crystal & symmetry & case & method & remark & result & measured \\
\hline
K1 Sb1 & No. 88 & temperature: 300 & Boltzmann equation in PET-MAD, on a structure that the potential relaxed and DFT didn't & - & average κ$_L$ at 300 K (MLIP, BTE) 0.51 W m-1 K-1; lattice thermal conductivity along the most conductive direction at 300 K from the Boltzmann transport equation with a machine-learned potential 0.62 W m-1 K-1; phonon thermal conductivity κ$_{ph}$ in the direction where it is lowest, from the Boltzmann equation with an ML potential at 300 K 0.46 W m-1 K-1; ratio of maximum to minimum directional lattice thermal conductivity at 300 K from the Boltzmann transport equation with a machine learning interatomic potential 1.34; mean lattice contribution to the thermal conductivity at 300 K with all elements monoisotopic (Boltzmann equation, machine-learnt potential) 0.51 W m-1 K-1; average fractional linewidth Γ/ω at T = 300 K from the phonon BTE with an ML potential 4.0 % & - \\
HfZrTiSe6 & R3 & sheet, 2 layers & PBE+D3(BJ) & - & cleavage energy E$_{cl}$ 0.49 J/m2 & - \\
Al1 B2 N2 P1 & No. 119 & - & PET-MAD-S 1.6 (machine-learned potential) & - & bulk modulus 207 GPa & - \\
Cr1 Ni1 O4 & No. 12 & two-dimensional crystal, 1 layer & PBE+D3(BJ) & - & cleavage energy E$_{cl}$ 0.32 J/m2 & - \\
Ba1 Te3 Ti1 & No. 36 & - & DFT-r2SCAN & - & crystallographic density D$_x$ 5.79 g cm⁻³; decomposition energy (negative if stable) 67 meV atom⁻¹; energy of cohesion 3.98 eV/atom; D(E$_F$) 0.17 per eV per atom & - \\
Al2 Li2 S5 Zn1 & No. 4 & - & r2SCANh & - & ΔE$_f$ -1.38 eV/atom & - \\
N2 O6 Zn1 & No. 148 & - & DFT-r2SCAN & - & optical dielectric constant calculated with r2SCAN 2.89 & - \\
Ge1 Ru1 Zr1 & No. 46 & - & DFT-PBE & - & crystallographic density D$_x$ 8.77 g cm⁻³; decomposition energy (negative if stable) -119 meV atom⁻¹; energy of cohesion 6.35 eV/atom; D(E$_F$) 0.40 per eV per atom & - \\
marcasite-type RuAs$_2$ & No. 58 & at 4 GPa & PET-OMat-S+D3(BJ) (machine-learned potential) & - & cell volume per atom 16.2 Å3/atom & RuAs2 (Pnnm) at ambient pressure: volume 16.61 Å³/atom (diffraction) \\
Au1 In1 Mn1 & No. 216 & - & DFT-r2SCAN & - & crystallographic density D$_x$ 9.50 g cm⁻³; energy of cohesion 3.23 eV/atom; D(E$_F$) 0.585 per eV per atom & - \\
FeOCl·H$_2$O & No. 4 & - & DFT-r2SCAN & - & crystallographic density D$_x$ 2.49 g cm⁻³; decomposition energy (negative if stable) 54 meV atom⁻¹; energy of cohesion 3.91 eV/atom & - \\
Ca1 Mo2 O4 & No. 119 & - & DFT-r2SCAN & - & cell volume per atom 11.7 Å3/atom & - \\
Au1 Cl6 I1 Rb2 & No. 65 & - & DFT-r2SCAN & - & electronic dielectric constant 3.05 & - \\
Au1 Pd2 Sr1 Zn2 & No. 65 & - & DFT-r2SCAN & - & total magnetic moment per atom 0.00 Bohr magnetons per atom & - \\
Ag1 Lu1 Te2 & No. 156 & temperature: 300, bands: hse06, carriers: electrons, doping: 19 & strained cells' levels (r2SCAN, without spin-orbit coupling) & - & electron deformation potential 1.4 eV & - \\
Mg1 Si2 Ta2 & No. 127 & - & DFT-r2SCAN & - & cell volume per atom 15.8 Å3/atom & - \\
Co1 Si1 Ti1 & No. 62 & - & DFT-PBE & - & density of states N(E) averaged over approximately E$_F$ ± 0.4 eV 0.792 states/eV per atom & - \\
cubic Mg$_2$Sn & - & - & DFT-PBEsol & - & Voigt–Reuss–Hill shear modulus 28.85 GPa; isotropic Young's modulus in the Voigt–Reuss–Hill (VRH) scheme 71.03 GPa; C$_{11}$ 76.80 GPa; C$_{12}$ 27.62 GPa; C$_{44}$ 32.10 GPa; ν$_H$ 0.231 & shear modulus 34.2 GPa (Voigt average from measured stiffnesses), C11 82.4 GPa (sound velocities), C12 20.8 GPa (sound velocities), C44 36.6 GPa \\
GaAs, doped with 10^19.3 cm⁻³ Zn, grown at 600 °C with anion share 0.8 and 10^−1 bar of hydrogen, annealed at 400 °C & - & - & HSE (33% exact exchange) defect energies in mass action & in holes, at the solubility limit & log10 of the doping limit in cm⁻³ 19.44 & - \\
Fe1 Mn1 Ni2 & No. 139 & - & MEAM (force field) & doubtful: it relaxed to a cell whose proportions differ from the given one's by over 8% & bulk modulus 176 GPa & - \\
gamma-KNO$_3$ & - & at 4 GPa & GLLB-SC & - & calculated E$_{gap}$ 5.41 eV & - \\
Al2LaYO6 & R32 & 1 + 1 superlattice & HSE06@PBE & - & calculated E$_{gap}$ 6.69 eV & - \\
double perovskite Ba$_2$MgWO$_6$ & No. 225 & - & DFT-r2SCAN & - & ΔE$_f$ -3.01 eV/atom & - \\
F6 Ga2 Si1 & No. 225 & - & r2SCAN+rVV10 & - & crystallographic density D$_x$ 3.67 g cm⁻³; decomposition energy (negative if stable) 132 meV atom⁻¹; energy of cohesion 4.43 eV/atom & - \\
Be2 Mg1 P2 & No. 164 & - & LAK & - & ΔE$_f$ -0.52 eV/atom & - \\
CO$_2$-V & - & - & DFT-PBE & doubtful: it includes the strain energy of another functional's geometry & ΔE$_f$ -0.87 eV/atom & - \\
Ca1 In7 Sn1 & No. 42 & - & DFT-r2SCAN & - & spectral bandwidth of optical hyperbolicity 0.00 eV; metric chroma (C*) 1; CIELAB lightness 93; a* value 1; b* component in CIE L*a*b* color space 1; lowest of the three principal plasma energies 5.40 eV & - \\
TaPb4Se2 & P-3m1 & - & r2SCAN+rVV10 & - & current spin polarization P (majority minus minority) 0.0 %; √⟨v_F²⟩ 7.61 10⁵ m/s; lowest intraband plasma frequency over all polarization directions 3.25 eV; ρ × λ 14.0 10⁻¹⁶ Ω m²; (ρλ)_min (best transport axis) 10.6 10⁻¹⁶ Ω m²; ρ$_{0λ}$ along the worst transport axis 38.7 10⁻¹⁶ Ω m² & - \\
Fe2 Mn3 Y1 & No. 191 & - & DFT-r2SCAN & - & ΔE$_f$ 0.06 eV/atom & - \\
F2 Mn1 & No. 227 & - & DFT-PBE & - & crystallographic density D$_x$ 1.60 g cm⁻³; decomposition energy (negative if stable) 103 meV atom⁻¹; energy of cohesion 4.30 eV/atom & F2 Mn1 (P42/mnm): cohesive energy 4.44 eV per atom (heats of formation); F2 Mn1 (tetragonal, P42/mnm): density 3980 kg/m³ (298 K) \\
C & Fd-3m & at 3 GPa & PET-OMAD-S (machine-learned potential) & without LO-TO splitting & highest phonon wavenumber at q = 0 (without LO–TO splitting) 1281 1/cm & C (diamond, Fd-3m) at ambient pressure: highest zone-centre phonon 1332 cm⁻¹ (single crystal, T2g, Raman) \\
Cr2GeC MAX phase & P63/mmc & - & DFT-PBE & - & cell volume per atom 11.3 Å3/atom & - \\